Calculated properties

[DFT-r2SCAN] CaIr2Zn3 in P6/mmm: energy above hull (E_hull) = 0.0 meV atom⁻¹, crystal binding energy relative to isolated atoms = 3.89 eV/atom, N(EF) = 0.53 per eV per atom, bare Sommerfeld coefficient = 7.50 mJ/(mol K²), mass density = 10.04 g/cm³, formation energy E_f calculated with spin–orbit coupling (SOC) = -0.416 eV/atom
[r2SCAN+rVV10] SbSe₂ in R-3m, no. 166: energy above hull (E_hull) = 62 meV atom⁻¹, crystal binding energy relative to isolated atoms = 2.91 eV/atom, N(EF) = 0.63 per eV per atom, bare Sommerfeld coefficient = 4.47 mJ/(mol K²), mass density = 5.80 g/cm³, formation energy E_f calculated with spin–orbit coupling (SOC) = -0.173 eV/atom
[PBEsol+DMFT] HfTiIr₂Co₂Ga₂ in P-4m2, no. 115, constrained to the HfMnIr₂Co₂Ga₂ lattice: Sommerfeld parameter γ = 33.632 mJ/(mol K²)
[r2SCAN+rVV10] B₀.₄₅C₀.₁N₀.₄₅ glass (density 1.925 g/cm³) (remark: a learned potential made the glass): phonon entropy Sph (T = 300 K) = 0.954 k_B per atom, ZPVE = 146 meV atom⁻¹
[r2SCAN+rVV10] 1T-SnSe₂ in P-3m1, no. 164: V(300 K) = 26.60 A^3/atom, density at 300 K = 5.76 g/cm³, static-lattice bulk modulus = 25 GPa, bulk modulus (0 K) = 24 GPa, bulk modulus (300 K) = 22 GPa, Cp at 300 K = 72.3 J/(mol K) [experimental value: volume 25.73 Å³/atom (diffraction), density 6.01 g/cm³ (trigonal), heat capacity 76.7 J/(mol K) (298.15 K)]
[r2SCAN+rVV10] Nb₂CSb₂ in R-3m, no. 166: energy above hull (E_hull) = 85 meV atom⁻¹, crystal binding energy relative to isolated atoms = 5.77 eV/atom, N(EF) = 0.45 per eV per atom, bare Sommerfeld coefficient = 5.30 mJ/(mol K²), mass density = 7.40 g/cm³, formation energy E_f calculated with spin–orbit coupling (SOC) = -0.398 eV/atom
[DFT-r2SCAN] Ti₄Au₃Zn₂ in C2/m, no. 12: energy above hull (E_hull) = 97 meV atom⁻¹, crystal binding energy relative to isolated atoms = 3.87 eV/atom, N(EF) = 0.51 per eV per atom, bare Sommerfeld coefficient = 10.89 mJ/(mol K²), mass density = 10.39 g/cm³, formation energy E_f calculated with spin–orbit coupling (SOC) = -0.339 eV/atom
[DFT-r2SCAN] TaAs in I41md: isotropically averaged linear thermal expansion coefficient (TEC) at 300 K = 6.074 10⁻⁶/K, Grüneisen γ(300 K) = 1.532, constant-pressure heat capacity at 300 K = 46.82 J/(mol K), 298.15 K entropy = 61.06 J/(mol K)
[DFT-r2SCAN] CaCuSb in P6₃/mmc, no. 194: isochoric heat capacity CV at T = 50 K = 28.8 J/(mol K), isochoric heat capacity CV at T = 100 K = 54.9 J/(mol K), isochoric heat capacity CV at T = 200 K = 68.7 J/(mol K), isochoric heat capacity CV at T = 298 K = 72.0 J/(mol K), isochoric heat capacity CV at T = 600 K = 74.1 J/(mol K), isochoric heat capacity CV at T = 1000 K = 74.7 J/(mol K)
[PBEsol+DMFT] hexagonal FeGe in P6/mmm, +2.4% uniaxial strain along [11-20], other dimensions held: Sommerfeld parameter γ = 38.84 mJ/(mol K²) [experimental value: FeGe (P213): Sommerfeld coefficient 10.6 mJ/(mol K²) (at low temperatures, from the heat capacity, on single crystals)]
[PBEsol+DMFT] MgPtPd₂ in P4/mmm, no. 123: Sommerfeld parameter γ = 7.256 mJ/(mol K²)
[DFT-r2SCAN] Zn₃CrN₄ in Pmn2₁, no. 31: vibrational entropy at 50 K = 8.8 J/(mol K), vibrational entropy at 100 K = 37.6 J/(mol K), vibrational entropy at 200 K = 98.4 J/(mol K), vibrational entropy at 298 K = 150.4 J/(mol K), vibrational entropy at 600 K = 267.2 J/(mol K), vibrational entropy at 1000 K = 363.2 J/(mol K)
[DFT-r2SCAN] Ca₃Al₅ in P6₃/mmc, no. 194: energy above hull (E_hull) = 25 meV atom⁻¹, crystal binding energy relative to isolated atoms = 3.35 eV/atom, N(EF) = 0.31 per eV per atom, bare Sommerfeld coefficient = 5.92 mJ/(mol K²), mass density = 2.26 g/cm³
[DFT-r2SCAN] ScNiRh₂ in P4/mmm, no. 123: energy above hull (E_hull) = 38 meV atom⁻¹, crystal binding energy relative to isolated atoms = 5.44 eV/atom, N(EF) = 0.98 per eV per atom, bare Sommerfeld coefficient = 9.28 mJ/(mol K²), mass density = 9.15 g/cm³
[PBEsol+DMFT] CoNi₂Cu in R-3m, no. 166: Sommerfeld parameter γ = 51.92 mJ/(mol K²)
[DFT-r2SCAN] Rh₂PtIn₃ in P-3m1, no. 164: energy above hull (E_hull) = 71 meV atom⁻¹, crystal binding energy relative to isolated atoms = 4.44 eV/atom, N(EF) = 0.50 per eV per atom, bare Sommerfeld coefficient = 7.02 mJ/(mol K²), mass density = 12.23 g/cm³, formation energy E_f calculated with spin–orbit coupling (SOC) = -0.467 eV/atom
[PBEsol+DMFT] Zr₂TiSe₃Te₃ in P3m1, no. 156: Sommerfeld parameter γ = 5.670 mJ/(mol K²)
[DFT-r2SCAN] V₆RhGe in Pm-3, no. 200: energy above hull (E_hull) = 27 meV atom⁻¹, crystal binding energy relative to isolated atoms = 5.02 eV/atom, N(EF) = 1.10 per eV per atom, bare Sommerfeld coefficient = 20.80 mJ/(mol K²), mass density = 7.49 g/cm³
[DFT-r2SCAN] Co₄Ir₃ in Immm, no. 71: energy above hull (E_hull) = 78 meV atom⁻¹, crystal binding energy relative to isolated atoms = 5.68 eV/atom, N(EF) = 1.12 per eV per atom, bare Sommerfeld coefficient = 18.48 mJ/(mol K²), mass density = 15.38 g/cm³, formation energy E_f calculated with spin–orbit coupling (SOC) = 0.071 eV/atom
[DFT-r2SCAN] La₂RuRh₃P₄ in P-4m2, no. 115: energy above hull (E_hull) = 5 meV atom⁻¹, crystal binding energy relative to isolated atoms = 5.61 eV/atom, N(EF) = 0.42 per eV per atom, bare Sommerfeld coefficient = 9.9 mJ/(mol K²), mass density = 7.97 g/cm³
[DFT-r2SCAN] ZnGaPS in R3m, no. 160: vibrational entropy at 50 K = 9.6 J/(mol K), vibrational entropy at 100 K = 32.8 J/(mol K), vibrational entropy at 200 K = 76.8 J/(mol K), vibrational entropy at 298 K = 110.0 J/(mol K), vibrational entropy at 600 K = 175.2 J/(mol K), vibrational entropy at 1000 K = 225.2 J/(mol K)
[PBEsol+DMFT] Hf₂Ru in P-3m1, no. 164: Sommerfeld parameter γ = 10.278 mJ/(mol K²)
[DFT-r2SCAN] Ba₂Zr₂O₅ in Imma, no. 74: energy above hull (E_hull) = 102 meV atom⁻¹, crystal binding energy relative to isolated atoms = 6.52 eV/atom, N(EF) = 0.05 per eV per atom, bare Sommerfeld coefficient = 0.99 mJ/(mol K²), mass density = 5.96 g/cm³
[PBEsol+DMFT] hcp Ru in P6₃/mmc, no. 194, -1.6% biaxial strain parallel to (0001): Sommerfeld parameter γ = 2.150 mJ/(mol K²) [experimental value: unstrained Ru (P63/mmc): Sommerfeld coefficient 3.1 mJ/(mol K²)]